DFT results

| Formula | Symmetry | System | Theory | Remark | Result | measured |
|---|---|---|---|---|---|---|
| TlScF6 | R-3 | - | r2SCAN | - | volume 15.3 Å³ per atom | - |
| B2 AuZn | Pm-3m | - | r2SCAN | - | least plasma energy over polarisations 9.66 eV; share of sunlight that a flat surface absorbs 18 %; plasmonic quality −ε1/ε2 at 633 nm 0.94; reflectance at 633 nm 69 %; transmittance of daylight through a film 10 nm thick 27 % | - |
| BaLa2O4 | Fd-3m | - | r2SCAN | without LO-TO splitting | highest zone-center phonon 488 cm⁻¹ | - |
| TaO2Br | Cmcm | - | HSE06 | - | calculated least direct gap 2.85 eV | - |
| IrBe2Al | F-43m | - | r2SCAN | - | magnetic moment 0.00 μB per atom | - |
| Sc3Mg5 | Im-3m | - | r2SCAN | - | density 2.30 g/cm³; energy above competing phases 1 meV/atom; cohesive energy 2.61 eV/atom; states at Fermi level 0.66 per eV per atom | - |
| HgIn2S2 | P-3m1 | - | an independent-particle absorption spectrum (r²SCAN+rVV10, shifted to HSE06's gap) | - | birefringence at 589 nm 0.133; refractive index at 589 nm 3.28; calculated height of the onset of absorption above the band gap 0.37 eV | - |
| ordered Mg0.75Zn0.25O | P4/mmm | -1.6% (001) biaxial strain | rigid-ion Morse (force field) | - | energy relative to the unstrained cell 5.318 meV/atom; mean in-plane stress, positive in tension -5.912 GPa | - |
| rock-salt ScSb | Fm-3m | - | PBEsol | - | volume 24.4 Å³ per atom | volume 25.05 Å³/atom (diffraction) |
| BaNiPbSn3 | Cmcm | - | r2SCAN | - | root-mean-square Fermi velocity 5.97 10⁵ m/s; ratio of the highest to the lowest plasma frequency 1.15 | - |
| Pb5Sn(CO3)6 | Cm | - | r2SCAN | - | formation energy -1.45 eV per atom | - |
| Fe2BO4 | Pnma | - | r2SCAN | - | volume 9.3 Å³ per atom | Fe2BO4 (P21/c): volume 9.83 Å³/atom (diffraction) |
| Li11Sr2N5 | Cmmm | - | HSE06 | - | calculated band gap 1.72 eV | - |
| AcVO4 | I41/amd | - | HSE06 | - | calculated band gap 4.67 eV | - |
| Hf2Ge | I4/mcm | - | PBEsol | - | phonon-limited resistivity at 300 K 22.6 μΩ cm | resistivity 40 μΩ cm (polycrystal, 293 K, four-probe) |
| A-site-ordered perovskite SrCu3Fe4O12 | - | - | r2SCAN | - | density 5.97 g/cm³; energy above competing phases 7 meV/atom; cohesive energy 4.76 eV/atom; states at Fermi level 0.14 per eV per atom | - |
| U4C2N | R-3m | - | r2SCAN | - | formation energy -0.61 eV per atom | - |
| zinc-blende BP | F-43m | +1.5% biaxial strain in the (001) plane | WC | - | calculated smallest direct gap 3.117 eV | BP (F-43m): smallest direct gap 4.25 eV (film, photo- and electroreflectance) |
| MgZr2N2Cl4 | P-3m1 | - | G0W0 with the Bethe-Salpeter equation (from r²SCAN) | - | energy of the lowest direct exciton by G0W0 and the Bethe-Salpeter equation 3.01 eV; calculated binding energy of the exciton that the optical gap counts 0.49 eV | - |
| MoO3·H2O | Cmcm | - | r²SCAN+rVV10 | - | formation energy -1.63 eV per atom | H2MoO4 (P-1): formation enthalpy -1046 kJ/mol, or -1.5487 eV/atom (white form) |
| RbTlO2 | R-3m | - | HSE06 | - | calculated band gap 2.11 eV | - |
| FeAu3Cl6 | R-3 | - | r²SCAN+U+rVV10 | - | magnetic moment 0.00 μB per atom | - |
| MnSnTa2O8 | C2/m | - | PBE | - | formation energy -2.23 eV per atom | - |
| YNiSi | Pnma | - | r²SCAN, for the best-conducting or the mean polarisation | above a zero of ε1 at 1.23 eV that is too damped to count | energy of the lowest plasmon for the best-conducting or the mean polarisation 15.90 eV | - |
| BaAu2SnS4 | I222 | - | HSEsol | - | volume 25.8 Å³ per atom | - |
| CrV5O6 | R-3m | - | r²SCAN+U | - | density 5.19 g/cm³; energy above competing phases 79 meV/atom; states at Fermi level 0.19 per eV per atom | - |
| VTaCN | P-6m2 | - | r2SCAN | - | formation energy -0.83 eV per atom | - |
| Ba2PI | R-3m | - | PET-OMat-S+D3(BJ) (machine-learned potential) | - | lowest optical phonon at the zone centre (negative if imaginary) 57.25 cm⁻¹ | - |
| LuRhSn | P-62m | - | r²SCAN+rVV10 | - | volume 19.8 Å³ per atom | - |
| w-BN | P63mc | - | PBEsol | - | hole mass (harmonic mean over directions) 0.692 m_e; shear modulus (Hill average) 389.4 GPa; Young's modulus (Hill average) 875.0 GPa; elastic constant C11 952.5 GPa; elastic constant C12 140.8 GPa; elastic constant C13 62.37 GPa | BN (cubic (c-BN), F-43m): shear modulus 405 GPa; BN (hexagonal, P63/mmc): Young's modulus 33.9 GPa (ceramic, 297 K, hot-pressed, 97% BN, perpendicular to molding pressure) |
| NaReN2 | P63/mmc | - | HSE06 | - | calculated least direct gap 2.73 eV | - |
| Ga2AlP2Sb | I-4m2 | - | PBEsol | - | lattice constant a 4.018 Å; lattice constant c 16.94 Å; density 4.252 g/cm³; mean distance to the nearest neighbour 2.427 Å | - |